Calculated properties

HfTe5 [Cmcm] (temperature: 300) was studied in Boltzmann equation in PET-MAD, on a structure that the potential relaxed and DFT didn't, where its mean relative phonon linewidth at 300 K (BTE, machine-learning potential) equals 2.09 %, its coherence fraction κC/κL at 300 K (MLIP, BTE) equals 4.75 %, its fractional four-phonon scattering rate Γ4/Γ_tot of heat-carrying phonons at 300 K from the Boltzmann transport equation (BTE) using an ML interatomic potential equals 12.8 % and its mean free path above which phonons carry half of the heat at 300 K (Boltzmann transport, machine-learned potential) equals 15.9 nm.

Within r2SCAN+rVV10 shifted to the HSE06 gap, C22H20CoN6O10 [P-1] is found to have a direct absorption onset at α = 1 μm⁻¹ of 4.47 eV, a calculated absorption threshold measured from the band-gap energy of 1.61 eV, a direct absorption onset at α = 10 μm⁻¹ of 4.54 eV, an absorption coefficient at 589 nm from direct transitions of 0.00 per μm and an ideal solar cell efficiency η (thickness L = 0.5 μm, direct absorption) of 0.2 %.

In2AgSr3Ba3 [P-62m] was studied in r2SCAN, where its occupation n_5p per In atom equals 3.3 and its occupied In 5p band centre relative to EF equals -0.86 eV.

Within r2SCAN, SrNa2AsH [P4/mmm] is found to have a hole effective mass in the ab plane of 0.32 m_e and a c-axis hole effective mass of 4.1 m_e.

Within HSE06, substitutional Si on the Ga site (site 3 of 4) in AlGa4N2P3 [R3m] (1/12 substitution) is found to have a substitution energy of 0.6 eV.

Within GW (G0W0@r2SCAN), CsAlF4 [P-62m] is found to have a calculated energy band gap of 11.9 eV.

Within r2SCAN+rVV10, MoW3Te2Se2S4 [P3m1] is found to have a Vzz(Mo) of -9.16 ×10²¹ V/m², a Mo quadrupolar asymmetry parameter ηQ of 0.00, a magnitude of the Mo quadrupole coupling constant of 4.87 MHz and a highest-frequency Mo NQR line of 1.46 MHz.

Within PBEsol, Ge6Si9Sb [C2/m] (far pair) (remark: doubtful) is found to have an E_int of the pair (< 0 for attraction) of 0.083 eV.

Cs2VI2Br4 [I4/mmm] was studied in r2SCAN+U+rVV10, where its V magnetic moment equals 1.12 Bohr magnetons, its I magnetic moment equals -0.03 Bohr magnetons and its Br magnetic moment equals -0.03 Bohr magnetons.

Within r2SCAN, Li8OBr3Cl3 [R-3m] is found to have an atomic volume of 18 Å3/atom.

Within r2SCAN with HSE06 band edges, a Nb vacancy defect in Nb2ZrZnO8 [P2] (1d position, fractional coordinates 0.5, 0.89, 0.5) (remark: further charges may be stable) is found to have a (−/0) defect level above the top of the valence band of 1.84 eV, a (−/0) defect level below the bottom of the conduction band of 3.01 eV, a (5−/−) defect level above the top of the valence band of 2.25 eV and a (5−/−) defect level below the bottom of the conduction band of 2.60 eV.

Within r2SCAN+rVV10, KSb [P21/c] is found to have an electron effective mass along the b axis of 0.39 m_e, an electron effective mass m* along a direction tilted 5° from the reciprocal axis a* of 0.51 m_e and an electron mass 5° off the c-axis of 0.71 m_e.

Within r2SCAN, Os2ErSi2 [I4/mmm] is found to have a perceptual lightness L* of 67, a CIELAB a* of 2, a b* of 1 and a chroma in the CIE L*a*b* colour space of 2.

A dilute Au solute in Nb3B3C [Cmcm] was studied in r2SCAN (remark: it replaces Nb), where its dissolution enthalpy under solute-saturated conditions equals 3.08 eV and its volume change ΔV equals 1.9 Å³ per solute atom.

Within PET-MAD-S 1.6 (machine-learned potential), AlZnPS [R3m] (+2% (10-10) biaxial strain) is found to have an atomic volume of 21 Å3/atom.

Within PET-OMAD-S (machine-learned potential), Al2Pd [P-62m] is found to have a modulus of rigidity (Hill average) of 57.16 GPa, a Young's modulus E in the Hill approximation of 149.2 GPa, a relative total energy (Fm-3m phase taken as zero) of -39.10 meV/atom, an isotropic Poisson ratio (VRH) of 0.305, a longitudinal sound velocity vl (polycrystalline) of 5.845 km/s and a shear sound speed (polycrystalline) of 3.098 km/s.

LaCaSeS [P4mm] was studied in PBEsol, where its lowest zone-center optical phonon frequency (negative if imaginary) equals 49.50 cm-1.

Within r2SCAN, Al3LaGe [I4mm] is found to have an Al–Ge nearest-neighbor distance of 2.59 Å, an Al–Al nearest-neighbor distance of 2.60 Å and a La–Ge nearest-neighbor distance of 3.28 Å.

Within HSE06, Cs4Ga2NH4O2F7 [P1] is found to have a calculated energy band gap of 5.1 eV.

Within r2SCAN+rVV10, BiYOS2 [P4/nmm] (calculated at 600 K) is found to have a cubic anharmonicity of the forces at classical thermal amplitudes as a percentage of the harmonic term of 25, a percentage contribution of four-phonon processes to the scattering of heat-carrying phonons of 12 and a 100 × κC/(κP + κC) of 13.

Within r2SCAN+rVV10, non-crystalline gallium-tellurium-selenium (12 at.% Ga, 14 at.% Te and 74 at.% Se) (remark: a learned potential made the glass) is found to have a material density of 4.658 g cm⁻³, a Young's modulus (Y) of 16.945 GPa, an average number of nearest neighbors per atom of 2.373, an average bond length of 2.451 Å and an E_form of -0.105 eV per atom.

In10MgSe10S6 [R3m] was studied in r2SCAN, where its formation energy equals -0.8 eV per atom.

IrRh3 [I4/mmm] was studied in r2SCAN, where its hyperbolic window width equals 0.00 eV and its average interband contribution to Im(ε) in the 800–2500 nm range equals 65.

ZnCo3 [Pm-3m] (double counting: fixed, bands: r2scan, kelvin: 600) was studied in r2SCAN+DMFT at 600 K with a fixed double counting, where its magnetic-ion character at the poorer band edge in DMFT, set to 0 if gapless or if a wide band determines the gap equals 0.00 %.

zirconium nitride [P63/mmc] was studied in r2SCAN, where its atomic volume equals 12 Å3/atom. In experiments on ZrN (Fm-3m), the volume is 11.99 Å³/atom (diffraction).

Within HSE06, AcTlI4 [C2/m] is found to have a calculated smallest valence-to-conduction band separation at the same k-point of 3.25 eV, a calculated band gap including spin-orbit coupling of 2.95 eV and a calculated smallest same-k valence-to-conduction gap with SOC of 3.10 eV.

GeAs2O7 [P-1] was studied in r2SCAN, where its energy separation ΔE to the next valence band equals 0.01 eV.

Ca3Mn2O7 [I4/mmm] was studied in r2SCAN, where its ⟨μ_spin(Mn)⟩ including induced moments equals 2.93 Bohr magnetons.

amorphous Ta74La19Si7 oxide was studied in r2SCAN+rVV10 (remark: a learned potential made the glass), where its Cahill-Pohl minimum thermal conductivity at 300 K equals 0.76 W/(m·K), its high-temperature minimum thermal conductivity (Cahill model) equals 0.82 W/(m·K), its longitudinal acoustic (LA) sound velocity vLA equals 4.10 km/s and its transverse acoustic velocity equals 2.20 km/s.

Cr(110) on Zr-ended Zr2SnC(0001) (211 MAX structure) was studied in r2SCAN+rVV10, where its W_sep equals 4.27 J m-2, its work of adhesion (capped at twice the metal surface energy) equals 4.27 J m-2, its wetting angle θ equals 69 deg and its interlayer distance at the interface equals 2.57 Å.

Within HSE06, SrPd2P2 [P4/mmm] is found to have a calculated energy band gap of 0.0 eV. Measurements on SrPd2P2 (ThCr2Si2 type, I4/mmm) find a band gap of 0 eV (a metal, no gap).

Within r2SCAN+D3(BJ), C4H3BrN2 [P21/c] is found to have a shortest bond length from N to its first coordination sphere of 1.331 Å and a longest N bond length in the first coordination shell of 1.335 Å.